Calculated properties

| formula | symmetry | experiment | functional | result |
|---|---|---|---|---|
| tetragonal SiSe2 | #122 | - | r2SCAN+rVV10 | shear elastic modulus 18 GPa; Young's modulus of elasticity 45 GPa |
| P63/mmc K3As(10-10) on Fd-3m ZnGa2O4(111) | - | - | r2SCAN+rVV10 with HSE06 band edges | Ev(film) - Ev(substrate) 3.34 eV; Ec(film) - Ec(substrate) -0.347 eV |
| Tl2Cu2SnTe4 | Fmm2 | - | HSE06 | computed smallest direct band-gap energy Eg,dir 0.93 eV; computed band gap including spin-orbit coupling 0.59 eV |
| rhombohedral Ag3AsS3 | #161 | optical gap = 2.01 eV (with the transitions taken as indirect, at an unstated temperature, from a Tauc plot) | HSE06 | computed VBM–CBM gap 1.9 eV |